cubic Sc$_3$Os$_2$Si (Fd$\bar{3}$m, cubic) by r2SCAN meta-GGA (remark: the magnetic order is undecided) -> site magnetic moment (max.) 0.06 μ_B, μ$_{0M}$ 0.06 T, modulus of the electron spin polarization P(E$_F$) 8 %
CuCo2S3 (Imm2) by r2SCAN meta-GGA -> site magnetic moment (max.) 2.05 μ_B, μ$_{0M}$ 0.00 T, modulus of the electron spin polarization P(E$_F$) 0.0 %, energy change from FM to the most stable non-FM ordering -86 meV per magnetic atom
orthorhombic U$_3$Pt$_4$Ge$_4$ (Immm, orthorhombic) by r2SCAN meta-GGA -> site magnetic moment (max.) 2.51 μ_B, μ$_{0M}$ 0.00 T, modulus of the electron spin polarization P(E$_F$) 0.0 %, energy change from FM to the most stable non-FM ordering -16 meV per magnetic atom
monoclinic Bi$_3$CoRu$_3$O$_{13}$ (Cm, monoclinic) by r2SCAN meta-GGA -> site magnetic moment (max.) 1.20 μ_B, μ$_{0M}$ 0.09 T, modulus of the electron spin polarization P(E$_F$) 13 %, energy change from FM to the most stable non-FM ordering -108 meV per magnetic atom
rhombohedral EuZr$_2$NbN$_4$ (R$\bar{3}$m, rhombohedral) by r2SCAN meta-GGA -> site magnetic moment (max.) 6.54 μ_B, μ$_{0M}$ 0.00 T, modulus of the electron spin polarization P(E$_F$) 0.0 %, energy change from FM to the most stable non-FM ordering -4 meV per magnetic atom
orthorhombic Y$_2$Co$_2$In (Cmmm, orthorhombic) by r2SCAN meta-GGA -> site magnetic moment (max.) 1.55 μ_B, μ$_{0M}$ 0.00 T, modulus of the electron spin polarization P(E$_F$) 0.0 %, energy change from FM to the most stable non-FM ordering -35 meV per magnetic atom
trigonal ZnMnO$_2$ (P3m1, trigonal) by r²SCAN+U -> site magnetic moment (max.) 3.98 μ_B, μ$_{0M}$ 0.00 T, energy change from FM to the most stable non-FM ordering -111 meV per magnetic atom
tetragonal Sr$_3$Mn$_2$Ni$_4$As$_6$ (I4/mmm, tetragonal) by r2SCAN meta-GGA -> site magnetic moment (max.) 3.87 μ_B, μ$_{0M}$ 0.00 T, modulus of the electron spin polarization P(E$_F$) 0.0 %, energy change from FM to the most stable non-FM ordering -430 meV per magnetic atom
CeNi2As2 (I4/mmm) by r2SCAN meta-GGA (remark: the magnetic order is undecided) -> site magnetic moment (max.) 0.85 μ_B, μ$_{0M}$ 0.00 T, modulus of the electron spin polarization P(E$_F$) 0.0 %, energy change from FM to the most stable non-FM ordering -2 meV per magnetic atom
C15 ZrFe$_2$ (Fd$\bar{3}$m, cubic) by r2SCAN meta-GGA -> site magnetic moment (max.) 2.51 μ_B, μ$_{0M}$ 0.93 T, modulus of the electron spin polarization P(E$_F$) 11 %, energy change from FM to the most stable non-FM ordering 100.5 meV per magnetic atom [lab value: ordered moment = 1.56 μB (MgCu2 type, for Fe), net moment = 1.05 μB/atom (at 4.2 K)]
rhombohedral Nd$_2$N (R$\bar{3}$m, rhombohedral) by optB86b-vdW (remark: 4f moments left out) -> site magnetic moment (max.) 0.07 μ_B, μ$_{0M}$ 0.11 T, modulus of the electron spin polarization P(E$_F$) 17 %, energy change from FM to the most stable non-FM ordering 11 meV per magnetic atom
Na3MnCl6 (P21/c) by r²SCAN+U (remark: the magnetic order is undecided) -> site magnetic moment (max.) 3.79 μ_B, μ$_{0M}$ 0.20 T, energy change from FM to the most stable non-FM ordering 0.0 meV per magnetic atom